Calculated properties

1T-VSeS by r2SCAN+rVV10 (remark: the magnetic order is undecided) => maximum on-site magnetic moment 1.12 μB, magnetization 0.21 T, ferromagnetic stabilization energy relative to the lowest competing magnetic order 3 meV per magnetic atom
molybdenum fluoride (MoF3) (space group R-3c, no. 167) by DFT (r2SCAN) => maximum on-site magnetic moment 1.70 μB; vs experiment: ordered moment = 3 μB (distorted ReO3 type, for Mo)
α-BeH2 (space group Ibam, no. 72) by DFT (r2SCAN) => density 0.78 g/cm^3, E_compound − E_competing phases -90 meV atom⁻¹; vs experiment: BeH2 (amorphous): density = 0.65 g/cm³ (298 K)
titanium niobium mercury carbide (Ti2NbHgC) (space group P4/mmm, no. 123) by DFT (PBE) => volume 16 Å3/atom
copper hafnium nitride (CuHf4N3) (space group R-3m, no. 166) by DFT (r2SCAN) => density 12.91 g/cm^3, E_compound − E_competing phases 81 meV atom⁻¹, cohesive energy of the solid 6.88 eV atom⁻¹, DOS(E_F) 0.25 per eV per atom
eta2-CuAl (space group C2/m, no. 12) by DFT (r2SCAN) => volume 14 Å3/atom; vs experiment: volume = 14.03 Å³/atom (diffraction)
manganese titanium germanide (Mn2TiGe) (space group Fm-3m, no. 225) by DFT (r2SCAN) => magnetization M 1.2 μB/atom
cobalt nickel gallium germanide (CoNiGaGe) (space group P21, no. 4) by DFT (r2SCAN) => formation energy per atom -0.2 eV atom⁻¹